{"compound": "K3NpP2O8", "space_group": "P21/m, no. 11", "method": "HSE", "theoretical E_gap [eV]": 3.92}
{"compound": "Ba2Ca2SbBiS", "space_group": "I4mm, no. 107", "method": "GGA-PBEsol", "theoretical E_gap [eV]": 0.44}
{"compound": "Ga3In2As4Sb", "space_group": "R3m, no. 160", "system": "biaxially strained by -2% in the (0001) plane", "method": "HSE", "theoretical E_gap [eV]": 0.00}
{"compound": "AlIn3As2Sb2", "space_group": "P3m1, no. 156", "method": "HSE12+SOC", "remark": "doubtful: so small a gap may close between the k-points", "theoretical E_gap [eV]": 0.04}
{"compound": "LiAgS", "space_group": "F-43m", "method": "HSEsol", "theoretical E_gap [eV]": 1.49}
{"compound": "InAl3PAsSb2", "space_group": "Amm2, no. 38", "method": "PBEsol+D3(BJ)-ATM", "theoretical E_gap [eV]": 0.49}
{"compound": "TlMnBr6", "space_group": "C2/m", "method": "r²SCAN+U+rVV10", "theoretical E_gap [eV]": 0.35}
{"compound": "RuCsP2O7", "space_group": "C2, no. 5", "method": "r²SCAN", "theoretical E_gap [eV]": 0.86}
{"compound": "SnPbRb2Sb2", "space_group": "P3m1, no. 156", "method": "HSE", "theoretical E_gap [eV]": 0.55}
{"compound": "CrSe7F48", "space_group": "R-3, no. 148", "method": "HSE06+D3", "theoretical E_gap [eV]": 3.88}
{"compound": "KSbS2", "space_group": "C2/c, no. 15", "system": "uniaxial strain ε = +1.5% along [010]", "method": "B1WC", "theoretical E_gap [eV]": 2.42, "measured": "unstrained KSbS2 (C2/c): band gap = 1.67 eV (polycrystal, 300 K, database entry flagged as not calculated)"}
{"compound": "Tl3HfF7", "space_group": "R3m", "method": "HSE", "theoretical E_gap [eV]": 4.31}
{"compound": "Pd2Ta", "space_group": "Cmcm, no. 63", "method": "r²SCAN-L", "remark": "doubtful", "theoretical E_gap [eV]": 0.00}
{"compound": "CuAgRb2Te2", "space_group": "P-6m2, no. 187", "method": "TASK", "theoretical E_gap [eV]": 1.37}
{"compound": "BiCdMgBaSb", "space_group": "P2/m, no. 10", "method": "r²SCAN", "theoretical E_gap [eV]": 0.65}
{"compound": "CdV2O2F8", "space_group": "P-1", "method": "HSE", "theoretical E_gap [eV]": 5.26}
{"compound": "ScYSi2O7", "space_group": "C2, no. 5", "method": "HSE", "theoretical E_gap [eV]": 6.68}
{"compound": "In2Se3", "space_group": "C2/m, no. 12", "method": "HSE", "theoretical E_gap [eV]": 1.00, "measured": "In2Se3 (alpha, layered rhombohedral (3R), R3m): band gap = 1.4 eV (photoluminescence)"}
{"compound": "Hf5TaFe4", "space_group": "P4/mmm", "system": "(110) surface, 6.6 Å film", "method": "HSE", "theoretical E_gap [eV]": 0.00}
{"compound": "MnFe2(PO4)2·2H2O", "space_group": "P-1, no. 2", "method": "HSE", "theoretical E_gap [eV]": 4.04}
{"compound": "AgKGeF6", "space_group": "P312, no. 149", "method": "HSE", "theoretical E_gap [eV]": 4.95}
{"compound": "LiO2", "space_group": "Pbca, no. 61", "method": "HSE", "theoretical E_gap [eV]": 2.14}
{"compound": "BiLa4As2P", "space_group": "P2/m, no. 10", "method": "HSE", "theoretical E_gap [eV]": 0.00}
{"compound": "Cs4NaCr3Br12", "space_group": "Im-3m", "method": "r²SCAN+U+rVV10", "theoretical E_gap [eV]": 0.00}
{"compound": "Ge6Se5Te", "space_group": "C2/m, no. 12", "system": "P = 8 GPa", "method": "BEEF-vdW", "theoretical E_gap [eV]": 0.00}
{"compound": "Sr3Sc(BO3)3", "space_group": "R-3", "method": "HSE", "theoretical E_gap [eV]": 6.67}
{"compound": "ilmenite SnZnO3", "method": "HISS", "theoretical E_gap [eV]": 4.70, "measured": "band gap = 3.7 eV (powder, optical absorption)"}
{"compound": "GaZn3Y3", "space_group": "Imm2, no. 44", "method": "r²SCAN", "theoretical E_gap [eV]": 0.00}
{"compound": "AlAgBaF6", "space_group": "P312, no. 149", "system": "P = 3 GPa", "method": "HSEsol", "theoretical E_gap [eV]": 4.95}
{"compound": "C14H15ClHg2I2N2OS", "space_group": "P-1, no. 2", "method": "r²SCAN+rVV10", "theoretical E_gap [eV]": 2.19}
{"compound": "Nb2HfCaO8", "space_group": "I-4m2, no. 119", "method": "DD-r²SCANH", "theoretical E_gap [eV]": 5.93}
{"compound": "VSnIrS6", "space_group": "Cm", "method": "HSE06+D3(BJ)", "theoretical E_gap [eV]": 0.91}